We ran DFT (PBEsol) on a (11-20)-oriented slab of NiPd (about 8 Å thick) and found that its a-axis length is 4.579 Å, its length of lattice vector b is 8.407 Å, its mean nearest-neighbour distance is 2.423 Å and its distance between the outermost atomic planes is 6.757 Å.
We ran r2SCAN+D3(BJ) on monoclinic WSeTe (space group C2/m, monoclinic) (-2% biaxial strain in the (100) plane) and found that its a-axis length is 15.12 Å, its length of lattice vector b is 3.289 Å, its c lattice constant is 6.110 Å, its mass per unit volume is 9.303 g/cc, its mean nearest-neighbour distance is 2.601 Å and its shortest Te–neighbor distance in the first coordination shell is 2.800 Å.
When Hf at the vanadium position (Hf_V) in cubic MoVNb2 (space group F-43m, cubic) (1 in 8) is calculated with r2SCAN meta-GGA, the a-axis length is 6.400 Å, the average distance from the dopant site to its 8 nearest neighbors is 2.845 Å and the change in average atomic volume is 1.527 %.
When Fe at the Ru position (Fe_Ru) (4-fold site) in monoclinic Ga8Ru3Y3 (space group C2/m, monoclinic) (1 in 6) is calculated with r2SCAN meta-GGA, the a-axis length is 13.20 Å, the length of lattice vector b is 9.549 Å, the c lattice constant is 4.170 Å, the average distance from the dopant site to its 4 nearest neighbors is 2.601 Å and the change in average atomic volume is -1.042 %.
We ran r2SCAN+D3(BJ) on monoclinic GaInSe2Te (space group Cm, monoclinic) and found that its a-axis length is 6.974 Å, its length of lattice vector b is 4.029 Å, its c lattice constant is 19.97 Å, its mass per unit volume is 5.602 g/cc, its mean nearest-neighbour distance is 2.557 Å and its lattice angle β of the conventional cell is 96.67 deg.
We ran r2SCAN meta-GGA on rhombohedral InIrMg2O6 (space group R3, rhombohedral) (remark: not the ground state) and found that its a-axis length is 5.219 Å and its c lattice constant is 14.02 Å.
We ran r2SCAN meta-GGA on TlInSeCl6 (space group I-4) and found that its a-axis length is 7.009 Å, its c lattice constant is 9.915 Å, its mass per unit volume is 4.165 g/cc, its mean nearest-neighbour distance is 2.653 Å, its shortest Tl–neighbor distance in the first coordination shell is 3.488 Å and its largest Tl–ligand distance in the first coordination shell is 3.523 Å.
We ran HSE06 hybrid DFT on yavapaiite-type BaGeP2O8 and found that its a-axis length is 8.055 Å, its length of lattice vector b is 5.079 Å, its c lattice constant is 7.755 Å, its mass per unit volume is 4.199 g/cc, its mean nearest-neighbour distance is 1.658 Å and its lattice angle β of the conventional cell is 94.42 deg.
We ran r2SCAN meta-GGA on trigonal BiRu2O6 (space group P-31m, trigonal) (+3% biaxial strain in the (0001) plane) and found that its a-axis length is 5.401 Å, its c lattice constant is 4.534 Å, its mass per unit volume is 7.350 g/cc, its mean nearest-neighbour distance is 2.017 Å, its shortest O–neighbor distance in the first coordination shell is 1.971 Å and its largest O–ligand distance in the first coordination shell is 1.971 Å.
When monoclinic Zn12Hg3S3AsSe11 (space group Cm, monoclinic) is calculated with r2SCAN meta-GGA, the a-axis length is 6.944 Å, the length of lattice vector b is 12.03 Å and the c lattice constant is 16.86 Å.
When triclinic C8H6N2O2Se4 (space group P-1, triclinic) (+1.6% biaxial strain in the (100) plane) is calculated with r2SCAN+D3(BJ) (remark: doubtful), the a-axis length is 4.596 Å.
As measured, C4H8N2O3 (P21) has a = 5.062, b = 6.7, c = 8.054 Å (single crystal, 90 K, single-crystal X-ray diffraction, on the paper's own axes). We ran HSE06+D3 on monoclinic C4H8N2O3 (space group P2_1, monoclinic) (at 1 GPa) and found that its a-axis length is 5.001 Å, its length of lattice vector b is 6.517 Å, its c lattice constant is 7.955 Å, its mass per unit volume is 1.694 g/cc, its mean nearest-neighbour distance is 1.112 Å and its shortest O–neighbor distance in the first coordination shell is 1.245 Å.
When Hf4Fe4Cu2Rh2AlIn3 (space group Fmm2) is calculated with DFT (PBEsol), the a-axis length is 8.753 Å, the length of lattice vector b is 8.780 Å, the c lattice constant is 12.56 Å, the mass per unit volume is 11.29 g/cc, the mean nearest-neighbour distance is 2.634 Å and the shortest Al–neighbor distance in the first coordination shell is 2.567 Å.
When HfTiNbSn (space group P4mm) is calculated with r2SCAN meta-GGA, the a-axis length is 3.516 Å, the c lattice constant is 6.314 Å, the mass per unit volume is 9.321 g/cc and the mean nearest-neighbour distance is 2.904 Å.
We ran r2SCAN meta-GGA on CsIrF6 (space group R-3m) (+1.5% uniaxial strain along [0001]) and found that its a-axis length is 7.970 Å, its c lattice constant is 8.050 Å, its mass per unit volume is 4.940 g/cc, its mean nearest-neighbour distance is 2.049 Å, its shortest Ir–neighbor distance in the first coordination shell is 1.903 Å and its largest Ir–ligand distance in the first coordination shell is 1.903 Å.
When monoclinic AgMgCsSe2 (space group C2/m, monoclinic) is calculated with r2SCAN meta-GGA, the a-axis length is 6.410 Å, the length of lattice vector b is 14.74 Å and the c lattice constant is 6.460 Å.
When Bi at the Sb position (Bi_Sb) (9-fold site) in hexagonal Pd6BaSb4 (space group P-6m2, hexagonal) (1 in 12) is calculated with r2SCAN meta-GGA, the a-axis length is 7.728 Å, the c lattice constant is 4.372 Å, the average distance from the dopant site to its 9 nearest neighbors is 2.894 Å and the change in average atomic volume is 1.049 %.
We ran HSE06 hybrid DFT on SnB2VO6 (space group R-3) (-1.6% uniaxial strain along [0001]) and found that its a-axis length is 4.883 Å, its c lattice constant is 15.75 Å, its mass per unit volume is 4.399 g/cc, its mean nearest-neighbour distance is 1.543 Å, its shortest V–neighbor distance in the first coordination shell is 1.922 Å and its largest V–ligand distance in the first coordination shell is 1.922 Å.
Experimentally, Al (Fm-3m) has a = 4.05 Å (99.971% purity). When face-centered cubic aluminum is calculated with AM05, the a-axis length is 4.007 Å.
When rhombohedral PtCsF6 (space group R-3m, rhombohedral) (-1% uniaxial strain along [1-100]) is calculated with r2SCAN meta-GGA, the a-axis length is 7.914 Å, the c lattice constant is 7.908 Å, the mass per unit volume is 5.097 g/cc, the mean nearest-neighbour distance is 2.048 Å, the shortest Cs–neighbor distance in the first coordination shell is 3.024 Å and the largest Cs–ligand distance in the first coordination shell is 3.229 Å.
When monoclinic Pb4B2O10S (space group P2_1/c, monoclinic) is calculated with LAK, the a-axis length is 7.023 Å, the length of lattice vector b is 16.129 Å, the c lattice constant is 9.728 Å and the unit-cell angle β is 110.23 deg.
We ran rVV10 on triclinic MnI4 (space group P-1, triclinic) and found that its a-axis length is 6.899 Å, its length of lattice vector b is 7.469 Å and its c lattice constant is 7.474 Å.
When MgY2O4 (space group Imma) is calculated with r2SCAN meta-GGA, the a-axis length is 6.578 Å, the length of lattice vector b is 6.683 Å, the c lattice constant is 8.905 Å, the mass per unit volume is 4.516 g/cc and the mean nearest-neighbour distance is 2.152 Å.
When tetragonal BiNiNO (space group P4/nmm, tetragonal) (at 6 GPa) is calculated with r2SCAN meta-GGA, the a-axis length is 3.714 Å, the c lattice constant is 7.427 Å, the mass per unit volume is 9.651 g/cc, the mean nearest-neighbour distance is 2.114 Å, the shortest Bi–neighbor distance in the first coordination shell is 2.276 Å and the largest Bi–ligand distance in the first coordination shell is 2.276 Å.
When tetragonal PbCdSe2 (space group P4/mmm, tetragonal) is calculated with r2SCAN meta-GGA, the a-axis length is 4.206 Å, the c lattice constant is 5.947 Å, the mass per unit volume is 7.536 g/cc and the mean nearest-neighbour distance is 2.974 Å.
We ran r2SCAN meta-GGA on Ge5Si3C2 (space group Imm2) and found that its a-axis length is 3.612 Å, its length of lattice vector b is 3.630 Å, its c lattice constant is 25.98 Å, its mass per unit volume is 4.596 g/cc, its mean nearest-neighbour distance is 2.178 Å and its closest atom–atom distance is 2.052 Å.
When KAg3ZrSe4 (space group P-43m) is calculated with HSE06 hybrid DFT, the a-axis length is 6.523 Å, the mass per unit volume is 4.606 g/cc, the mean nearest-neighbour distance is 2.664 Å, the shortest Se–neighbor distance in the first coordination shell is 2.527 Å and the largest Se–ligand distance in the first coordination shell is 3.122 Å.
When orthorhombic ordered Ga0.8Al0.2P0.6As0.4 (space group Imm2, orthorhombic) is calculated with r2SCAN meta-GGA, the a-axis length is 3.921 Å, the length of lattice vector b is 19.60 Å, the c lattice constant is 5.536 Å, the mass per unit volume is 4.283 g/cc and the mean nearest-neighbour distance is 2.379 Å.
When monoclinic Rb2AsGeH (space group P2_1/m, monoclinic) is calculated with r2SCAN+rVV10, the a-axis length is 6.640 Å, the length of lattice vector b is 3.984 Å, the c lattice constant is 10.71 Å, the mass per unit volume is 3.811 g/cc, the mean nearest-neighbour distance is 2.281 Å and the lattice angle β of the conventional cell is 100.8 deg.
When Sb at the S position (Sb_S) (site 2 of 3) in monoclinic CaPS3 (space group P2_1/c, monoclinic) (1 in 24) is calculated with HSE06 hybrid DFT, the a-axis length is 6.628 Å, the length of lattice vector b is 7.310 Å, the c lattice constant is 11.34 Å, the average distance from the dopant atom to the nearest neighboring atom is 2.476 Å and the change in average atomic volume is 2.169 %.
We ran DFT (PBEsol) on tetragonal InNi2Np2 (space group P4/mbm, tetragonal) (remark: not the ground state) and found that its a-axis length is 7.023 Å, its c lattice constant is 3.727 Å, its mass per unit volume is 12.76 g/cc, its mean nearest-neighbour distance is 2.723 Å, its shortest In–neighbor distance in the first coordination shell is 2.735 Å and its largest In–ligand distance in the first coordination shell is 2.735 Å.
When Fe at the Mn position (Fe_Mn) in cubic AlMn4Hf (space group F-43m, cubic) (1 in 16) is calculated with r2SCAN meta-GGA (remark: doubtful), the a-axis length is 6.994 Å, the average distance from the dopant site to its 6 nearest neighbors is 2.439 Å and the change in average atomic volume is 9.561 %.